First-principles data

Nb₃TeI₃Cl₄ [P3m1, #156] was studied in r2SCAN+rVV10 shifted to the HSE06 gap, where its refractive index at 589 nm (across c) equals 3.06 and its refractive index at 589 nm (along c) equals 2.84.

osmium [P6₃/mmc, #194] was studied in B3LYP, where its elastic constant C33 equals 823 GPa, its elastic constant C44 equals 260 GPa and its elastic constant C66 equals 252 GPa. When it is measured, the C33 is 819.9 GPa (single crystal, 300 K), the C44 is 259.2 GPa (single crystal, 300 K) and the C66 is 268 GPa (single crystal).

Pd₃FeO₆ [Cmmm, #65] was studied in r2SCAN+U, where its calculated band gap equals 0.4 eV.

Sr3La3Zn2RuO12 [Cm] was studied in HSE06, where its calculated least direct gap equals 1.95 eV.

thorium oxytelluride [P4/nmm, #129] was studied in r2SCAN, where its quadrupole coupling size (O) equals 0.101 MHz, its highest NQR line (O) equals 0.030 MHz, its field gradient Vzz (Te) equals -4.34 ×10²¹ V/m² and its field gradient's asymmetry (Te) equals 0.00.

Within PET-OMat-S (machine-learned potential), CoTe₅ [P2/m, #10] (remark: doubtful) is found to have a lowest optical phonon at the zone centre (negative if imaginary) of -42.11 cm⁻¹.

Within r2SCAN, Ga₂Au₂MgY [P3̄m1, #164] is found to have a plasma frequency of 5.72 eV, a rms Fermi velocity of 7.30 ×10⁵ m/s, a resistivity times mean free path of 11.6 ×10⁻¹⁶ Ω m², a lowest plasma frequency of 5.09 eV, a highest plasma frequency of 6.02 eV and a resistivity times mean free path along best axis of 10.8 ×10⁻¹⁶ Ω m².

HoRh(110) (Pm3̄m) on AgSbF₆(110) (Ia3̄) was studied in r2SCAN+rVV10 (remark: this method failed a lab check: work of separation), where its work of separation equals 3.35 J/m².